First-principles data

compound & space group & case & experiment & theory & remark & result \\
\hline
Sr4Fe4O11 & P4/mmm, No. 123 & double counting: following, kelvin: 600 & - & PBEsol+DMFT at 600 K with no U on the anions & - & magnetic ions' share of the states at the poorer edge of the gap by DMFT, taken as 0 if there is no gap or a wide band sets it 0.0 % \\
BaTbMn2O5 & P4/mmm, No. 123 & - & - & DFT-r2SCAN & 4f moments left out & magnetic moment 0.00 μB/atom \\
AgTaO3 & R-3c & - & - & DFT-r2SCAN & - & magnetic moment 0.00 μB/atom \\
Zr2AlC MAX phase & P63/mmc & - & - & r²SCAN+rVV10 & - & width of the hyperbolic range of photon energy 0.00 eV; chroma C* 8; lightness L* 70; redness a* 6; yellowness b* -5; least plasma energy over polarisations 2.03 eV \\
D019 Ti3In & P63/mmc & - & - & rev-vdW-DF2 & doubtful & density of states within about 0.2 eV of the Fermi level 0.895 states/eV per atom \\
CsIn3 & I-4m2, No. 119 & - & - & DFT-r2SCAN & - & density 5.53 g/cm³; energy above competing phases -32 meV/atom; cohesive energy 2.25 eV/atom \\
Nb2RuC & P6_3/mmc, No. 194 & - & - & DFT-PBEsol & - & lowest optical phonon at the zone centre (negative if imaginary) 51.36 cm⁻¹ \\
Mn5Fe2S8 & P-42m & - & - & DFT-r2SCAN & - & volume 21.4 Å³/atom \\
U2RhC2 & I4/mmm, No. 139 & - & - & DFT-r2SCAN & - & volume 15.2 Å³/atom \\
TiC on 1.8 nm HfO2 and 0.7 nm SiO2, oxygen plane with 3 C & - & - & - & r²SCAN & - & threshold voltage 0.437 V; log10 of the gate leakage -4.57 A/cm²; channel charge 3.81 10¹²/cm²; effective work function 4.64 eV \\
A15 Mo3Ga & - & - & - & PET-OMAD-S (machine-learned potential) & - & longitudinal speed of sound in a polycrystal 6.267 km/s; transverse speed of sound in a polycrystal 3.492 km/s; elastic Debye temperature 471.5 K \\
BP & P-6m2, No. 187 & - & BP (F-43m): volume 11.68 Å³/atom (diffraction) & WC & - & volume 10.3 Å³/atom \\
NbSeCl & P63mc & - & - & DFT-HSE06 & - & calculated least direct gap 1.95 eV \\
WSbO5F & Ima2, No. 46 & - & - & DFT-r2SCAN & - & density 4.89 g/cm³; cohesive energy 5.16 eV/atom \\
Cs2RbKBr4 & R-3m, No. 166 & - & - & r²SCAN+rVV10 & - & volume 42.0 Å³/atom \\
Tl3BSe3 & P2_1/m, No. 11 & - & - & DFT-HSE06 & - & calculated band gap 1.23 eV \\